First-principles data

Calculations on Hf2TiB6 (P63/mmc, No. 194) with r2SCAN yield a net magnetic moment μ of 0.00 μ_B/atom.
With r2SCAN+rVV10 with independent particles and HSE06's gap, at long wavelengths, we obtain for In2Sn17 (C2) a Δn(ω→0) in the IPA of 0.467 and a static refractive index in the independent-particle approximation of 4.33.
With r2SCAN+rVV10, we obtain for Sc2SnF8 (Cmcm, No. 63) a mass density of 3.98 g/cc, a formation energy with respect to competing phases of 29 meV per atom and an E_coh per atom of 5.48 eV atom⁻¹.
Calculations on half-Heusler ScNiSb (F-43m, No. 216) (external pressure of 10 GPa) with HSE06 yield a computed E_g of 0.45 eV. As measured, ScNiSb (F-43m) at ambient pressure has a band gap of 0.38 eV (Arrhenius fit of resistivity).
Calculations on VNbC (P3m1, No. 156) with PBEsol yield an electronic density of states near the Fermi level (within about 0.2 eV) of 0.593 states/eV per atom, an avg. Fermi velocity v_F of 2.362 10⁵ m/s, an elastic constant C11 of 428.6 GPa, an elastic constant C12 of 145.6 GPa, an elastic constant C13 of 124.7 GPa and an elastic constant C33 of 420.2 GPa.
With r2SCAN, we obtain for CuGaAl (P4mm, No. 99) a volume of 15.2 Å^3/atom.
Calculations on NaBiSe2 (R-3m, No. 166) with PBEsol yield a volume of 26.4 Å^3/atom.
Calculations on H-phase Ti2AlC (-1% equibiaxial strain in (0001)) with CHGNet 0.3.0 (machine-learned potential) yield a strain energy of 2.052 meV per atom and a mean in-plane stress (negative in compression) of -2.354 GPa.
With PBEsol, we obtain for TaP (I41md) (remark: without LO-TO splitting) a highest optical phonon frequency at Γ of 410 cm-1. In experiments on TaP (I41md), the highest zone-centre phonon is 411 cm⁻¹ (single crystal, Raman at room temperature).
With r2SCAN+rVV10, we obtain for Sc2OCl2 (R-3m, No. 166) (remark: the magnetic order is undecided) a net magnetic moment μ of 0.17 μ_B/atom.
Calculations on Co3O4 (Fd-3m) with PW91 yield a largest local magnetic moment (spin contribution) of 2.247 μ_B. Experimentally, Co3O4 (Fd-3m) has an ordered moment of 3.26 μB (for Co²⁺ on the tetrahedral site, at 4.2 K, by neutron diffraction).
With r2SCAN, we obtain for Nb2Co2In (P4/mbm) a shear modulus G of 83 GPa.
Calculations on KMgBi (P4/nmm) with PBEsol yield a lowest zone-center optical phonon frequency (negative if imaginary) of 54.56 cm-1, an average lattice thermal conductivity at 300 K of 2.387 W/mK, a lattice thermal conductivity perpendicular to the c axis at 300 K of 3.146 W/mK, a lattice thermal conductivity parallel to c (300 K) of 0.869 W/mK and a directionally averaged lattice thermal conductivity at 300 K without isotope scattering of 2.419 W/mK. Measurements on it find a thermal conductivity of 0.929 W/(m K) (single crystal, along c, 300 K, steady-state heater and sink) and a thermal conductivity of 3.4 W/(m K) (single crystal, in the basal plane, 300 K, steady-state heater and sink).
Calculations on Cu2CaSnSe4 (I-42m, No. 121) with PBEsol (remark: without LO-TO splitting) yield a highest optical phonon frequency at Γ of 230 cm-1.
Calculations on KNa2B3O6 (Cc, No. 9) with r2SCAN yield a net magnetic moment μ of 0.00 μ_B/atom.
With PBE, we obtain for La2Bi (I4/mmm, No. 139) an electronic density of states near the Fermi level (within about 0.4 eV) of 1.155 states/eV per atom.